DFT results

Task: estimate the a hybrid's calculation of manganese's light (HSE06 ΔSCF on r2SCAN+U's structure, scaled to measurement) result for MgAl2O4 [I41/amd].
Answer: energy of Mn²⁺'s emission 2.23 eV

Q: What does r2SCAN+rVV10 give for Sr3Sb4S9 [Pna21]?
A: The gap slope with pressure is -109 meV/GPa, the calculated gap slope with log volume is 3.90 eV, the calculated least direct gap slope with log volume is 3.78 eV and the hydrostatic bulk modulus is 35.9 GPa.

Q: What does HSE06 give for Pd4In2SnSb [Pm]?
A: The density of states within about 0.2 eV of the Fermi level is 0.237 states/eV per atom.

Q: What does r2SCAN+rVV10 give for rock-salt PbPo (300 K)?
A: The frequency below which heat is carried in 100 nm grains (50%) is 35 cm-1 and the frequency below which heat is carried in 100 nm grains (90%) is 69 cm-1.

Q: What does r2SCAN+rVV10 give for MoTe3O9(001) [P21]?
A: The surface energy is 0.41 J/m2.

Q: What does r2SCAN+rVV10 shifted to the HSE06 gap give for As2Se3 [C2/m]?
A: The calculated onset above band gap is 0.08 eV, the onset of direct absorption at 10 per μm is 1.62 eV, the direct absorption at 589 nm is 36 per μm and the efficiency of an ideal solar cell 0.5 μm thick by direct absorption is 29.9 %.

Task: estimate the PBEsol result for a neutral S vacancy (next to 1 Cr and 2 In) in a sheet of InCrS3 (20-atom cell) (remark: doubtful: this method may have relaxed the cell to another structure than the given one).
Answer: ionization energy 5.77 eV

Task: estimate the HSE06 result for Sc3InGaN5 [Imm2] (-1.5% biaxial strain in the (001) plane).
Answer: calculated band gap 2.01 eV

Task: estimate the r2SCAN result for Hf6Ni16Ge7 [Fm-3m].
Answer: elastic constant (C11) 328 GPa, elastic constant (C12) 134 GPa and elastic constant (C44) 95.5 GPa

Task: estimate the vdW-DF-cx result for alpha-Cr.
Answer: spin moment of Cr 0.70 μB
As measured, it has an ordered moment of 0.59 μB (bcc, for Cr, antiferromagnetic state).

Q: What does r2SCAN give for CaHgO2 [R-3m] (300 K)?
A: The cubic forces at classical thermal displacements percent of harmonic is 19, the four phonon percent of heat carrying phonons scattering is 6 and the tunnelling percent of conductivity is 1.

Q: What does r2SCAN give for BaRh(PO4)2 [C2/m]?
A: The volume is 13.5 Å³/atom.

Task: estimate the r2SCAN shifted to the HSE06 gap result for Ca6SeS5 [C2/m].
Answer: onset of direct absorption at 1 per μm 4.06 eV, calculated onset above band gap 0.75 eV, onset of direct absorption at 10 per μm 4.29 eV, direct absorption at 589 nm 0.00 per μm and efficiency of an ideal solar cell 0.5 μm thick by direct absorption 0.0 %

Task: estimate the PBEsol+U+SOC result for DyRbSe2 [R-3m].
Answer: largest spin moment on one atom 4.852 μB and largest orbital moment on one atom, in size 1.110 μB

Task: estimate the r2SCAN+rVV10 result for LiHgSnI3 [P21/m].
Answer: band centre from the valence band top (filled shells, I 5p) -2.36 eV

Task: estimate the r2SCAN+U result for BaNiF5 [P212121].
Answer: rms displacement at 298 K (Ba, a) 0.102 Å, rms displacement at 298 K (Ba, b) 0.096 Å, rms displacement at 298 K (Ba, c) 0.090 Å, rms displacement at 298 K (Ni, a) 0.089 Å, rms displacement at 298 K (Ni, b) 0.086 Å and rms displacement at 298 K (Ni, c) 0.078 Å